Calculated properties

At the mBEEF level, PuSb in Fm-3m (+1.5% biaxial strain in the (001) plane) shows an average volume per atom of 30.8 Å^3/atom. Experimentally, unstrained PuSb (Fm-3m) has a volume of 30.15 Å³/atom (diffraction).
At the r2SCAN+rVV10 level, InAlTe$_{3}$ in Cc (at 600 K) shows a lattice thermal conductivity κ$_{L}$ of 1.1 W/m·K, an isotopically pure lattice thermal conductivity of 1.1 W/m·K, a κ$_{lat}$ (grain size 100 nm) of 0.82 W/m·K, a thermal diffusivity due to phonons of 0.93 mm²/s, a volumetric specific heat at constant volume of 1.20 MJ/(m³ K) and a C$_{v}$-weighted anharmonic phonon linewidth as % of frequency of 2.8.
At the HSE06 level, C$_{16}$H$_{13}$BrFN$_{3}$O$_{2}$S in P$\bar{1}$ shows a theoretical E$_{gap}$ of 2.94 eV.
According to r²SCAN, La$_{3}$FeSb in P4mm has a lowest ω$_{opt}$(Γ) (< 0 if imaginary) of 51.81 cm^-1.
At the r2SCAN+rVV10 level, Ba2Sb3 in P21/c shows a number of 5p electrons per barium atom in filled states of 6.0, a Ba 5p-band center vs. VBM (occupied states) of -13.56 eV, a number of 5s electrons per antimony atom in filled states of 1.8, a Sb 5s-band center vs. VBM (occupied states) of -8.69 eV, a number of 5p electrons per antimony atom in filled states of 4.0 and a Sb 5p-band center vs. VBM (occupied states) of -1.92 eV.
At the r2SCAN+rVV10 level, MnSbSe$_{2}$Cl in C2/m shows a Se 4p-band center vs. VBM (occupied states) of -2.99 eV, a number of 3p electrons per chlorine atom in filled states of 5.6 and a Cl 3p-band center vs. VBM (occupied states) of -3.22 eV.
According to r²SCAN, Hf$_{3}$Fe$_{2}$In$_{3}$ in P$\bar{6}$2m has a 5d-projected local density of states at the Fermi level per eV per hafnium atom of 0.43, a 3d-projected local density of states at the Fermi level per eV per iron atom of 0.57, a 5s-projected local density of states at the Fermi level per eV per indium atom of 0.024 and a 5p-projected local density of states at the Fermi level per eV per indium atom of 0.17.
According to r2SCAN+rVV10 with HSE06 band edges, $\mathrm{Mg_{In}}$ in In$_{2}$AlSb$_{3}$ in I$\bar{4}$m2 (in the growth that favours it most) has a formation energy E$_{f}$ of the defect with charge 0 for a Fermi level at the top of the valence band of 0.68 eV and a formation energy E$_{f}$ of the defect with charge -1 for a Fermi level at the top of the valence band of 0.70 eV.
At the r2SCAN shifted to the HSE06 gap level, Ba2MoO3F4 in Cc shows a direct-transition absorption onset at α = 1 × 10⁴ cm⁻¹ of 4.71 eV, a theoretical blueshift of the absorption onset from the bandgap of 0.01 eV, a direct-transition absorption onset at α = 10 × 10⁴ cm⁻¹ of 5.11 eV, an α$_{dir}$(589 nm) of 0.00 per μm and an ideal solar cell efficiency for a 0.5 μm thick absorber with direct absorption only of 0.0 %.
At the r²SCAN level, the (100) surface of Mn2Al2Ge in C2/m shows a γ$_{surf}$ of 1.41 J m⁻².
At the r²SCAN level, the (110) surface of rock-salt BaO in Fm-3m (ending in BaO over BaO) shows an energy of filled surface states above the top of the valence band of 0.47 eV and a mean tensile surface stress (τ$_{11}$ + τ$_{22}$)/2 of 0.9 N/m.
According to r2SCAN+rVV10, C13H19Cl2NO in P-1 has an energy offset between the first and second valence bands of 0.00 eV.
According to mBEEF, TaNb$_{6}$ in I4/mmm has an average volume per atom of 17.5 Å^3/atom.
At the r2SCAN with HSE06 band edges level, In on S's site in CuAu-ordered CuInS2 in P-4m2 shows a zero-phonon line for hole capture in charge state 0 of 0.90 eV, a relaxation energy for hole capture in charge state 0 of 0.18 eV, a mean phonon energy E$_{ph}$ for capture of a hole by the 0 charge state of 20 meV, a lower-bound Huang-Rhys factor for capture of a hole by the defect with charge 0 of 9.3, a ΔE$_{b}$ (classical, nonradiative hole capture, q = 0) of 0.69 eV and an E$_{em}$ (radiative h⁺ capture, initial charge 0) of 0.71 eV.
According to r2SCAN with HSE06's shift, amorphous In62Si19Zn19 oxide (remark: a learned potential made the glass) has an optical constant n at 633 nm of 1.979.
According to r2SCAN+rVV10, RbLiGa$_{2}$Br$_{8}$ in R$\bar{3}$ has a Br 4p-band center vs. VBM (occupied states) of -1.30 eV.
At the r²SCAN level, Y2RhPt3Si4 in P-4m2 shows a 4d-projected local density of states at the Fermi level per eV per yttrium atom of 0.65, a 4d-projected local density of states at the Fermi level per eV per rhodium atom of 0.64, a 5d-projected local density of states at the Fermi level per eV per platinum atom of 0.23 and a 3p-projected local density of states at the Fermi level per eV per silicon atom of 0.30.
According to r²SCAN, La2MgZn4In3 in P-4m2 has a number of 5s electrons per indium atom in filled states of 1.4, an occupied In 5s band center relative to the Fermi level of -5.87 eV, a number of 5p electrons per indium atom in filled states of 3.0 and an occupied In 5p band center relative to the Fermi level of -2.29 eV.
At the r²SCAN level, Hg$_{2}$F$_{5}$ in P$\bar{1}$ shows a m*$_{h}$ (4° off [110]) of 3.5 m_e and a m*$_{h}$ (19° off [1$\bar{1}$1]) of 7.1 m_e.
According to r2SCAN+U, SrCaMnF6 in P312 has a m$_{n}$* parallel to the (001) plane of 0.57 m_e and a m$_{e}$* along c of 0.55 m_e.
At the DD-r2SCANH level, wurtzite BeTe shows a theoretical smallest direct gap of 3.862 eV. In experiments on BeTe (F-43m), the smallest direct gap is 4.1 eV (298 K).
According to r²SCAN, GdIrZn$_{4}$ in F$\bar{4}$3m has a size of the spin moment per gadolinium atom with spin-orbit interaction included of 7.03 μ_B.
According to r²SCAN, Ca$_{3}$NiAl$_{3}$Si$_{2}$ in P$\bar{6}$2m has an a-axis length of 6.860 Å, a cell parameter along the c axis of 4.309 Å, a calculated density of 2.989 g cm⁻³, an average nearest-neighbor distance of 2.744 Å and a shortest interatomic distance of 2.678 Å.
At the LDA level, HfW$_{2}$Se$_{8}$ in P$\bar{3}$m1 shows an electron band mass of 0.56 m_e.